Computed values

Compound  Space group  Case  Method  Remark  Result  lab value
TeAs2  No. 164  -  DFT (r2SCAN)  doubtful: it includes the strain energy of another functional's geometry  formation energy per atom 0.06 eV/atom  -
K2CeCuCl8  No. 2  -  r2SCAN+U+rVV10  -  convex hull distance ΔE_hull 46 meV/atom; calculated density 2.79 g/cm3  -
Mo16AgAu  No. 12  +1.6% uniaxial deformation along [100], cell otherwise fixed  DFT (r2SCAN)  -  mean nearest-neighbour distance 2.674 angstrom; smallest first-neighbour distance of silver 2.838 angstrom; longest Ag–neighbour distance in the first coordination sphere 3.238 angstrom  -
Mg4Sc5Ni  No. 123  uniaxial strain ε = +2% along [001]  DFT (r2SCAN)  -  lattice parameter along the a axis 3.201 angstrom; lattice constant c 21.48 angstrom; calculated density 2.873 g/cm3; mean nearest-neighbour distance 3.056 angstrom; smallest first-neighbour distance of scandium 2.717 angstrom; longest Sc–neighbour distance in the first coordination sphere 3.284 angstrom  -
AgZn3  No. 63  -  DFT (r2SCAN)  -  partial DOS of Ag 4d states at E_F per eV and Ag atom 0.030; partial DOS of Zn 3d states at E_F per eV and Zn atom 0.004  -
Bi2GeS4  Pnma  (011) surface, ending in S over BiS  r2SCAN+rVV10  -  surface energy γ 0.37 J/m²  -
(101)-oriented NiSi contact on (111)-oriented silicon, with phosphorus substituted for silicon at the interface  -  1.95 x 10^14 cm^-2  DFT (r2SCAN)  an idealized interface; this method failed its lab check  n-type SBH 0.41 eV; Φ_Bp 0.37 eV  -
CdSbO2F  No. 11  -  SevenNet-l3i5+D3(BJ) (machine-learned potential)  -  lowest optical phonon frequency at Γ (imaginary shown as negative) -51.70 cm-1  -
Ge3S3SeTe2  No. 157  -  HSE06+D3(BJ)  -  cell volume per atom 21.7 Å^3/atom  -
LiPtSn  No. 216  -  MACE-MPA-0 (machine-learned potential)  -  B_0 65 GPa  -
HfTiSnC  No. 164  -  DFT (r2SCAN)  metallic, and in good metals electrons carry most of the heat  ratio of bulk to shear moduli (K/G) 1.58; longitudinal sound velocity 5.33 km/s; transverse sound velocity 3.12 km/s; Debye sound velocity v_D 3.46 km/s; Debye temperature 408 K; κ_L,min 1.0 W/(m·K)  -
cubic BAs  No. 216  -  LAK  -  C33 289 GPa; C44 160 GPa; C66 160 GPa  C44 = 173 GPa (single crystal, 295 K, picosecond interferometry)